First-principles data

## AuPS (Pnma, no. 62)
r2SCAN results
V/N: 21.6 A^3/atom

## Cu₁₃Si₂ (P-1, no. 2)
r2SCAN results
V/N: 11.6 A^3/atom

## LaAg₂Au₂ (C2/m, no. 12)
r2SCAN results
V/N: 21.9 A^3/atom

## kotoite (trimagnesium diborate)
r2SCAN results
V/N: 9.3 A^3/atom
measured: volume = 9.29 Å³/atom (diffraction)

## V6PtMg (Pm-3)
LDA results
V/N: 13.3 A^3/atom

## PuO₂(IO₃)₂ (P2₁/c, no. 14)
r2SCAN+rVV10 results
V/N: 15.6 A^3/atom

## rhombohedral BiFeO3 (R3c)
LAK results
V/N: 13.1 A^3/atom
measured: volume = 12.48 Å³/atom (diffraction)

## NbV₂S₃ (R32, no. 155)
PBEsol results
V/N: 13.7 A^3/atom

## Au₄InSb₃ (Cmmm, no. 65), -0.75% (010) biaxial strain
MACE-MPA-0 (machine-learned potential) results
V/N: 23.6 A^3/atom

## Ra3SrPo4 (Cmmm)
r2SCAN+rVV10 results
V/N: 47.1 A^3/atom

## Hf4ZrTiN4 (P2/m)
vdW-DF2 results
V/N: 14.4 A^3/atom

## LaCuTa₂O₇Br (P4/mmm, no. 123)
r2SCAN results
V/N: 14.8 A^3/atom